Computed values

Formula, Symmetry, Theory, Result, experimental value
zinc oxide (ZnO), F-43m, PET-OMAD-S (machine-learned potential), mean linear thermal expansion coefficient at 300 K 3.515 10⁻⁶/K; mean Grüneisen parameter at 300 K 0.531; heat capacity at constant pressure at 300 K 40.44 J/(mol K); entropy at 298.15 K 45.60 J/(mol K), "ZnO (P63mc): Grüneisen parameter 0.81, standard entropy 10.4 cal/(mol K) (298 K, heat capacity integration); ZnO (hexagonal, P63mc): linear thermal expansion coefficient 6.84 10⁻⁶/K, heat capacity 40.2 J/(mol K) (single crystal)"
WTa₇, Im-3m, PET-OMAD-S (machine-learned potential), mean linear thermal expansion coefficient at 300 K 8.230 10⁻⁶/K; mean Grüneisen parameter at 300 K 1.985; heat capacity at constant pressure at 300 K 197.28 J/(mol K); entropy at 298.15 K 340.56 J/(mol K), -
L12 Ir₃Nb, -, PET-OMAD-S (machine-learned potential), mean linear thermal expansion coefficient at 300 K 6.026 10⁻⁶/K; mean Grüneisen parameter at 300 K 2.038; heat capacity at constant pressure at 300 K 96.24 J/(mol K); entropy at 298.15 K 135.24 J/(mol K), -
LiNO3, R-3c, PET-OMAD-S (machine-learned potential), mean linear thermal expansion coefficient at 300 K 36.84 10⁻⁶/K; thermal expansion coefficient across the c axis at 300 K 31.59 10⁻⁶/K; thermal expansion coefficient along the c axis at 300 K 47.35 10⁻⁶/K; mean Grüneisen parameter at 300 K 1.676; heat capacity at constant pressure at 300 K 83.55 J/(mol K); entropy at 298.15 K 82.20 J/(mol K), "heat capacity 83.3 J/(mol K) (298 K), standard entropy 90 J/(mol K) (298 K)"
lithium fluoride (LiF), -, PET-OMAD-S (machine-learned potential), mean linear thermal expansion coefficient at 300 K 32.84 10⁻⁶/K; mean Grüneisen parameter at 300 K 1.853; heat capacity at constant pressure at 300 K 42.96 J/(mol K); entropy at 298.15 K 36.16 J/(mol K), "linear thermal expansion coefficient 34 10⁻⁶/K (single crystal, at 273 or 293 K), Grüneisen parameter 1.6 (low-temperature limit), heat capacity 42 J/(mol K) (300 K), standard entropy 36 J/(mol K) (cubic)"
ZrHfC₂, P4/mmm, PBEsol, mean linear thermal expansion coefficient at 300 K 5.409 10⁻⁶/K; mean Grüneisen parameter at 300 K 1.594; heat capacity at constant pressure at 300 K 75.76 J/(mol K); entropy at 298.15 K 71.52 J/(mol K), -
B1 cesium chloride (CsCl), -, PET-OMAD-S (machine-learned potential), mean linear thermal expansion coefficient at 300 K 44.41 10⁻⁶/K; mean Grüneisen parameter at 300 K 1.903; heat capacity at constant pressure at 300 K 52.98 J/(mol K); entropy at 298.15 K 105.62 J/(mol K), "CsCl (CsCl type, Pm-3m): linear thermal expansion coefficient 53 10⁻⁶/K (313 K), Grüneisen parameter 2.03 (298 K); CsCl (Pm-3m): heat capacity 52 J/(mol K) (298 K), standard entropy 101 J/(mol K) (298.15 K, evaluated compilation)"
Ru₃YB₂, P6/mmm, PET-OMAD-S (machine-learned potential), mean linear thermal expansion coefficient at 300 K 7.931 10⁻⁶/K; mean Grüneisen parameter at 300 K 1.976; heat capacity at constant pressure at 300 K 127.92 J/(mol K); entropy at 298.15 K 154.20 J/(mol K), -
B2 MgAg, Pm-3m, PET-OMAD-S (machine-learned potential), mean linear thermal expansion coefficient at 300 K 23.12 10⁻⁶/K; mean Grüneisen parameter at 300 K 2.091; heat capacity at constant pressure at 300 K 49.32 J/(mol K); entropy at 298.15 K 74.64 J/(mol K), "linear thermal expansion coefficient 21 10⁻⁶/K (293 K), heat capacity 48.8 J/(mol K) (290 to 373 K)"
rock-salt RbI, Fm-3m, LDA, mean linear thermal expansion coefficient at 300 K 31.84 10⁻⁶/K; mean Grüneisen parameter at 300 K 1.542; heat capacity at constant pressure at 300 K 51.64 J/(mol K); entropy at 298.15 K 112.86 J/(mol K), "linear thermal expansion coefficient 41.5 10⁻⁶/K (300 K), Grüneisen parameter 1.447 (rock salt, single crystal, 300 K), heat capacity 12.5 cal/(mol K) (298 K), standard entropy 28.21 cal/(mol K) (298 K)"
rock-salt niobium monocarbide (NbC), Fm-3m, PBEsol, mean linear thermal expansion coefficient at 300 K 5.382 10⁻⁶/K; mean Grüneisen parameter at 300 K 1.860; heat capacity at constant pressure at 300 K 37.32 J/(mol K); entropy at 298.15 K 34.08 J/(mol K), "linear thermal expansion coefficient 6.7 10⁻⁶/K (fcc), heat capacity 36.86 J/(mol K) (298.15 K), standard entropy 37.26 J/(mol K) (298 K)"
magnesium oxide (MgO), -, PBEsol, mean linear thermal expansion coefficient at 300 K 10.72 10⁻⁶/K; mean Grüneisen parameter at 300 K 1.569; heat capacity at constant pressure at 300 K 37.70 J/(mol K); entropy at 298.15 K 27.48 J/(mol K), "linear thermal expansion coefficient 13.5 10⁻⁶/K (mean value), Grüneisen parameter 1.54 (300 K, from measured expansion), heat capacity 37.2 J/(mol K) (periclase, 298 K), standard entropy 6.4 cal/(mol K) (298 K, low-temperature heat capacity)"